Calculated properties

Cd3S2Se in Immm | r2SCAN-L | theoretical smallest direct gap 0.242 eV
PbSnGe2Si8 in P1, +1.2% biaxial strain in the (010) plane | SCAN | theoretical smallest direct gap 0.650 eV
Ga2In2S5Se in C2, -4.5% uniaxial strain along [100] | r2SCAN | theoretical smallest direct gap 0.681 eV
NOClF4 in I4cm, at 2 GPa | LDA | theoretical smallest direct gap 1.701 eV
MgAg2GeSe4 in I-4, +1.6% uniaxial strain along [100], other dimensions held | HSE06 | theoretical smallest direct gap 1.563 eV | energy relative to the unstrained cell 1.300 meV/atom | uniaxial stress, positive in tension 0.985 GPa
Ta2Ba4O9 in P63/m, -1.2% uniaxial strain along [1-100] | HSE06 | theoretical smallest direct gap 5.589 eV
PdBaH6 in R-3m, on the lattice of SrPdH6 | HSE06 | theoretical smallest direct gap 2.892 eV
RhTeCl in C2/m | Hartree-Fock | theoretical smallest direct gap 7.523 eV [measured: band gap = 0.7 eV (295 K, transmission EELS excitation onset)]
KSnBr3 (potassium tin tribromide) in Cmcm, (100) slab, 6.4 Å film | HISS | theoretical smallest direct gap 2.107 eV
IBr (iodine bromide) in P21/c, at 3 GPa | DD-r2SCANH | theoretical smallest direct gap 1.851 eV
TlRbSn2O3 in R-3m | HSE06 | theoretical smallest direct gap 2.107 eV | median energy of the optical transitions 5.027 eV
Ga4Te3Se in P3m1, at 4.5 GPa | M08-HX | theoretical smallest direct gap 3.566 eV
CuAuK2Se2 in C2/m | DD-r2SCANH | theoretical smallest direct gap 3.015 eV
Cs5H4Br(010) slab in C2/m, 9.1 Å film | HSEsol | theoretical smallest direct gap 3.142 eV
LaAuSe2 in Pnnm | HSE06 | theoretical smallest direct gap 2.405 eV
NaInH4 in Cmcm | HSE06 | theoretical smallest direct gap 5.620 eV | hole mass (harmonic mean over directions) 0.962 m_e